compound & symmetry & case & expt. & functional & remark & result \\
\hline
Hf$_{6}$W$_{2}$C$_{7}$ & P-3m1 & - & - & r²SCAN & - & mean atomic volume 12 Å3/atom \\
Yb3(PO4)2 & R-3m & - & - & PBE & - & net magnetic moment μ 0.0 μB per atom \\
ScF3 & Pm-3m & - & - & PBE & - & net magnetic moment μ 0.0 μB per atom \\
rock-salt SnP & Fm-3m & neutral P-on-Sn antisite, 32-atom cell, P-rich & - & revPBE & doubtful: it includes the strain energy of another functional's geometry & formation enthalpy 0.5 eV \\
VW$_{4}$S$_{8}$Cl$_{2}$ & P3m1 & - & - & r2SCAN+rVV10 & - & E$_{hull}$ (compound itself excluded from the hull) 70 meV atom⁻¹; cohesive energy E$_{c}$ 5.40 eV atom⁻¹ \\
NiCu & P4/mmm & with the lattice vectors of IrCu & - & PBE & - & lowest Γ-point phonon frequency excluding acoustic modes (imaginary reported as negative) 161.3 1/cm \\
spinel MgGa$_{2}$O$_{4}$ & Fd-3m & - & - & HSE06@PBE & - & calculated band gap 5.0 eV \\
K$_{2}$HgO$_{2}$ & I4/mmm & - & - & PBE0@PBE & - & calculated band gap 4.4 eV \\
Ge$_{3}$Si$_{7}$ & Cm & neutral silicon-site vacancy (site 2 of 7), 30-atom supercell, Si-rich conditions & - & SevenNet-l3i5 (machine-learned potential) & - & formation enthalpy 2.5 eV \\
SrMn(PO$_{4}$)$_{2}$ & P-3 & - & - & r2SCAN+U & the magnetic order is undecided & largest site-resolved magnetic moment 2.60 Bohr magnetons; magnetisation μ$_{0M}$ 0.25 T; energy by which FM order is favored over the best competing order 0.0 meV per magnetic atom \\
Ga$_{9}$Sb$_{7}$H$_{2}$Te$_{2}$ & Amm2 & - & - & r2SCAN+D4 & - & E$_{form}$ -0.2 eV atom⁻¹ \\
diamond (C) & - & +0.8% biaxial strain parallel to (001) & unstrained C (Fd-3m): thermal conductivity 2200 W/(m K) (300 K); unstrained C (diamond, Fd-3m): thermal conductivity 19.5 W/(cm K) (polycrystal, 298 K, CVD, 0.5 mm thick, 30 um grains, steady-state heat flow) & PET-OMat-S (machine-learned potential) & - & average lattice thermal conductivity at 300 K 2042 W/(m·K); phonon thermal conductivity κ$_{ph}$ in the plane normal to c at 300 K 2049 W/(m·K); lattice thermal conductivity parallel to c (300 K) 2027 W/(m·K); directionally averaged lattice thermal conductivity at 300 K without isotope scattering 2905 W/(m·K) \\
CsTlSe & P3m1 & - & - & r2SCAN+rVV10 & - & net magnetic moment μ 0.0 μB per atom \\
Rb$_{2}$CuRhBr$_{6}$ & I4/m & - & - & r²SCAN & - & high-frequency dielectric constant 9.05 \\
ZnInGaS$_{4}$ & R3m & - & - & r2SCAN+rVV10 & - & net magnetic moment μ 0.0 μB per atom \\
GaAlN$_{2}$ & Pmn2$_{1}$ & -1.5% biaxial strain parallel to (100) & - & PBE0@PBE & - & calculated band gap 5.2 eV \\
Cr$_{2}$Be$_{3}$Si & Cmcm & - & - & r²SCAN & - & net magnetic moment μ 0.0 μB per atom \\
Mg$_{3}$ZnO$_{4}$ & P4/mmm & uniaxially strained by -1.5% along [001] & - & revPBE+D3(BJ) & - & total energy per atom referenced to zero strain 2.171 meV atom⁻¹; uniaxial stress (tension positive) -4.901 GPa \\
CsCl-type LaHg & Pm-3m & - & - & PBE & - & mass density 9.39 g/cm^3; E$_{hull}$ (compound itself excluded from the hull) -126 meV atom⁻¹; cohesive energy E$_{c}$ 2.71 eV atom⁻¹; density of states at the Fermi level 1.15 per eV per atom \\
MnFeSiN3 & Cc & - & - & r²SCAN & - & mass density 4.60 g/cm^3; E$_{hull}$ (compound itself excluded from the hull) 30 meV atom⁻¹; cohesive energy E$_{c}$ 5.20 eV atom⁻¹ \\
MnFe & P4/mmm & double counting: fixed, kelvin: 600 & - & PBEsol+DMFT at 600 K with a fixed double counting, paramagnetic & - & energy gap from paramagnetic DMFT 0.0 eV; max. long-lived local moment m$_{z}$ (DMFT, PM phase) 3.0 Bohr magnetons; maximum instantaneous local moment along a single axis (DMFT) 3.34 Bohr magnetons \\
HfAuGa & P-6m2 & - & - & r²SCAN & - & shear elastic modulus 71 GPa; tensile modulus 182 GPa \\
CsBiF6 & R-3 & +0.5% biaxial strain in the (0001) plane & - & PBE & without LO-TO splitting & ω$_{max}$(Γ) 510 1/cm \\
ThAuIn & F-43m & - & - & the learned potential PET-MAD, at its own relaxed structure and not DFT's & - & volume after relaxation with a machine learning potential 27.11 Å3/atom; MLFF-predicted E$_{form}$ after MLFF relaxation -0.739 eV atom⁻¹; energy relative to competing phases from a machine-learning potential at its own optimized geometries -43 meV atom⁻¹ \\
Ag$_{7}$Sn & P-6m2 & - & - & r²SCAN & - & direction-averaged CLTE at 300 K (full QHA with r2SCAN) 26.8 ppm/°C; absolute ratio of negative- to positive-Grüneisen mode contributions to thermal expansion at 300 K, calculated with r²SCAN 0.0 %; product of the modulus of elasticity E and the squared mean coefficient of linear thermal expansion at 300 K from r²SCAN 36.0 J/(m³ K²) \\
Nb$_{2}$VN$_{5}$ & Cmcm & - & - & the Wannier-Mott model (on r2SCAN's masses and permittivity) & - & exciton radius in the hydrogenic Wannier-Mott model 31.2 angstrom; exciton binding energy E$_{b}$ (Wannier–Mott model) 0.015 eV \\
GaZr$_{2}$GeTe$_{2}$ & P-4m2 & - & - & r2SCAN+rVV10 & - & E$_{form}$ -0.9 eV atom⁻¹ \\
Li$_{5}$Sc$_{2}$TaO$_{8}$ & C2 & - & - & r²SCAN & - & E$_{hull}$ (compound itself excluded from the hull) 11 meV atom⁻¹ \\
Al$_{4}$As$_{3}$Sb & R3m & under an applied pressure of 8 GPa & - & GW (G₀W₀@PBE) & - & calculated smallest valence-to-conduction band gap at the same k-point 1.938 eV \\
HfAl2 & I4/mmm & - & - & PBEsol & - & basal-plane ρ$_{e}$-ph at 300 K 15.06 μΩ-cm; c-axis electron-phonon resistivity at 300 K 24.73 μΩ-cm; electron-phonon coupling strength λ 0.424; electronic mean free path at T = 300 K 7.945 nm \\
RbSbF$_{6}$ & R-3 & - & - & HSE06 & - & calculated band gap 7.8 eV \\
Ta4CoP & P4/mcc & - & - & r²SCAN & - & mean atomic volume 15 Å3/atom \\